{"compound": "tetragonal Hf2Zn", "space_group": "I4/mcm", "method": "r2SCAN meta-GGA", "modulus of the zinc nuclear quadrupole coupling e²Qq/h [MHz]": 16.5, "frequency of the uppermost Zn NQR line [MHz]": 4.95}
{"compound": "tetragonal Ta5MoMn4", "space_group": "P4/mmm", "method": "r2SCAN meta-GGA", "unscreened Drude plasma frequency ħω_p [eV]": 4.49, "minimum unscreened ħω_p over polarizations [eV]": 3.54, "lowest plasmon energy [eV]": 22.72, "αs (opaque sample) [%]": 42, "T_vis of a 10 nm film [%]": 11, "spectral extent of optical hyperbolicity [eV]": 0.00}
{"compound": "M'-type yttrium tantalate", "method": "r2SCAN meta-GGA", "fixed-lattice el-ph contribution to dE_g/dT at 300 K [meV/K]": -0.57, "fixed-lattice el-ph contribution to ΔEg(ZPR) [meV]": -513, "fixed-lattice el-ph ΔEg(300 K) including ZPR [meV]": -597}
{"compound": "rhombohedral AgTi3Se6", "space_group": "R-3", "method": "r2SCAN meta-GGA", "ε2 at 0.5 eV excluding the intraband (Drude) term": 9.6, "ε2 at 0.75 eV excluding the intraband (Drude) term": 9.5, "ε2 at 1 eV excluding the intraband (Drude) term": 11, "ε2 at 1.25 eV excluding the intraband (Drude) term": 14, "ε2 at 1.5 eV excluding the intraband (Drude) term": 11, "ε2 at 2 eV excluding the intraband (Drude) term": 8.2}
{"compound": "V2O5", "space_group": "C2/m", "system": "O vacancy, site 4i at 0.15 0 0.48, in equilibrium with the phases into which the crystal would decompose", "method": "r2SCAN+rVV10 with HSE06 band edges", "remark": "further charges may be stable", "formation energy (charge +2, Fermi level at VBM) [eV]": -3.85, "formation energy (charge +1, Fermi level at VBM) [eV]": -1.33}
{"compound": "tetragonal NbCo2Pt", "space_group": "P4/mmm", "method": "r2SCAN meta-GGA", "Nb spin moment magnitude (with SOC) [Bohr magnetons]": 0.33, "Co spin moment magnitude (with SOC) [Bohr magnetons]": 0.82, "total spin magnetic moment with spin-orbit coupling [μB per formula unit]": 0.96}
{"compound": "monoclinic BSH", "space_group": "P2_1/m", "method": "rVV10", "softest optical mode frequency at q = 0 (negative if unstable) [cm^-1]": 57.89}
{"compound": "triclinic Rb2ZnCo3F12", "space_group": "P-1", "method": "r2SCAN+U", "Rb-site Vzz [×10²¹ V/m²]": 0.68, "electric field gradient asymmetry η at the rubidium nucleus": 0.27, "modulus of the rubidium nuclear quadrupole coupling e²Qq/h [MHz]": 2.20, "frequency of the uppermost Rb NQR line [MHz]": 1.11, "Zn-site Vzz [×10²¹ V/m²]": -4.24, "electric field gradient asymmetry η at the zinc nucleus": 0.79}
{"compound": "monoclinic gallium tribromide (GaBr3)", "space_group": "P2_1/c", "method": "r2SCAN+rVV10 shifted to the HSE06 gap", "photon energy at which the direct absorption coefficient reaches 1 μm⁻¹ [eV]": 4.51, "calculated absorption threshold measured from the band-gap energy [eV]": 0.06, "photon energy at which the direct absorption coefficient reaches 10 μm⁻¹ [eV]": 4.75, "direct absorption coefficient at 589 nm [per μm]": 0.00, "η_max of an ideal 0.5 μm thick solar cell (direct transitions only) [%]": 0.0}
{"compound": "rhombohedral Ca6Cr2N6H", "space_group": "R-3", "method": "r2SCAN meta-GGA", "elastic tensor component C11 [GPa]": 188, "elastic tensor component C12 [GPa]": 48.9, "elastic tensor component C13 [GPa]": 50.3, "elastic tensor component C33 [GPa]": 176, "elastic tensor component C44 [GPa]": 69.6, "elastic tensor component C14 [GPa]": 0.3}
{"compound": "triclinic C10H4Br4N2", "space_group": "P-1", "method": "r2SCAN+rVV10", "bulk modulus [GPa]": 10}
{"compound": "amorphous Al31Ge31Ti31Si7 oxide", "method": "r2SCAN+rVV10", "remark": "a learned potential made the glass", "density ρ [g/cm³]": 3.680, "Young's modulus [GPa]": 99.868, "average cation CN": 4.637, "average bond length [Å]": 1.825, "energy of formation ΔEf [eV per atom]": -2.713}
{"compound": "orthorhombic cesium zirconate (Cs2ZrO3)", "space_group": "Cmcm", "method": "r2SCAN meta-GGA", "high-frequency dielectric constant": 3.33, "ε_ion": 10.3, "refractive index": 1.83, "birefringence δ": 0.065, "reflectance R (hν < Eg)": 0.085, "αel [Å³ per formula unit]": 13.6}
{"compound": "orthorhombic Ca2MoO4", "space_group": "Pbca", "method": "r2SCAN+U", "E_form [eV per atom]": -2.8}
{"compound": "orthorhombic CuMg3O4", "space_group": "Cmmm", "method": "r2SCAN meta-GGA", "splitting between the top valence band and the next same-spin band [eV]": 0.53}
{"compound": "2H-tungsten disulfide", "space_group": "P6_3/mmc", "system": "vacancy–hydrogen complex (V_S–H_i)", "method": "HSE06 hybrid DFT", "binding energy Eb (energy cost of separating the pair) for p-type limit, EF = Ev [eV]": 1.41, "binding energy Eb (energy cost of separating the pair) for EF = Ev + Eg/2 [eV]": 1.90, "binding energy Eb (energy cost of separating the pair) for n-type limit, EF = Ec [eV]": 1.99, "binding energy Eb (energy cost of separating the pair) for neutral pair from neutral constituents [eV]": 2.16}
{"compound": "γ-copper(I) bromide", "space_group": "F-43m", "method": "r2SCAN meta-GGA", "B/G": 4.27, "vl [km/s]": 3.51, "transverse acoustic velocity [km/s]": 1.48, "average acoustic velocity [km/s]": 1.68, "Debye characteristic temperature [K]": 177, "minimum lattice thermal conductivity [W/m·K]": 0.45, "lab value": "longitudinal speed of sound = 3.33 km/s (single crystal, low temperature, resonant Brillouin scattering), Debye temperature = 163 K (from elastic constants, from the elastic constants measured by Hanson et al.)"}
{"compound": "HfNbCAs", "space_group": "P63mc", "method": "r2SCAN meta-GGA", "plasma energy ħω_p [eV]": 2.67, "rms electron group velocity at EF [×10⁵ m/s]": 5.04, "ρ·λ [×10⁻¹⁶ Ω m²]": 38.8, "ħω_p,min [eV]": 2.44, "maximum Drude plasma frequency [eV]": 2.78, "ρλ along the most favorable axis [×10⁻¹⁶ Ω m²]": 34.8}
{"compound": "tetragonal LaYFe2Si2", "space_group": "P4mm", "method": "r2SCAN meta-GGA", "V/N [Å3/atom]": 20}
{"compound": "Ca2IrO4", "space_group": "Pbca", "method": "PBEsol+U", "highest LO frequency of the IR-active modes [cm^-1]": 666}
{"compound": "clathrate-I silicon", "method": "r2SCAN meta-GGA", "elastic tensor component C11 [GPa]": 145, "elastic tensor component C12 [GPa]": 51.1, "elastic tensor component C44 [GPa]": 52.2}
{"compound": "trigonal AuBiAs", "space_group": "P3m1", "method": "r2SCAN meta-GGA", "L* (CIELAB colour)": 94, "colour parameter a*": 0.00, "yellowness (b*)": 1, "chroma C*": 1}
{"compound": "monoclinic Cd3PBrI2", "space_group": "Pm", "system": "under uniaxial strain of +1.5% in the [010] direction, other dimensions fixed", "method": "DSH", "calculated band gap [eV]": 2.9}
{"compound": "tetragonal MnAgZn4", "space_group": "P4/mmm", "method": "r2SCAN meta-GGA", "⟨q_Bader⟩(Mn) [e]": 0.44, "⟨q_Bader⟩(Ag) [e]": -0.22, "⟨q_Bader⟩(Zn) [e]": -0.05}
{"compound": "Ti3Ge", "space_group": "I4/mmm", "method": "r2SCAN meta-GGA", "remark": "metallic, and in good metals electrons carry most of the heat", "electronic thermal conductivity from the Wiedemann–Franz law at 300 K [W/m·K]": 15, "B/G": 1.79, "vl [km/s]": 6.15, "transverse acoustic velocity [km/s]": 3.48, "average acoustic velocity [km/s]": 3.87, "Debye characteristic temperature [K]": 456, "minimum lattice thermal conductivity [W/m·K]": 1.1}
{"compound": "DyMoO4Br", "space_group": "P-1", "method": "r2SCAN meta-GGA", "V/N [Å3/atom]": 18}
{"compound": "antiperovskite Ca3SnO", "space_group": "Pm-3m", "system": "N on Sn's site", "method": "DD-RSH-CAM", "(+/0) level relative to the valence band maximum [eV]": 0.19, "(+/0) level's depth below the conduction band minimum [eV]": 0.00}
{"compound": "cubic Li2AgBi", "space_group": "F-43m", "method": "r2SCAN meta-GGA", "elastic tensor component C11 [GPa]": 49.7, "elastic tensor component C12 [GPa]": 41.5, "elastic tensor component C44 [GPa]": 41.3}
{"compound": "orthorhombic thallium(I) borohydride (TlBH4)", "space_group": "Imm2", "method": "HSE06 hybrid DFT", "calculated band gap [eV]": 4.5}
{"compound": "trigonal Ba3Cr2PuO9", "space_group": "P-3m1", "method": "HSE06 hybrid DFT", "max abs(m) in Cr atomic spheres [Bohr magnetons]": 2.41}
{"compound": "film of tetragonal TiAl(110) on orthorhombic Sr2Ta2O7(010)", "method": "r2SCAN+rVV10", "minimum atom–atom distance between film and substrate [Å]": 1.97, "interfacial dipole [eV]": 1.02}
{"compound": "orthorhombic Cu3NbSe2S2", "space_group": "Cmm2", "method": "r2SCAN meta-GGA", "bulk modulus [GPa]": 41}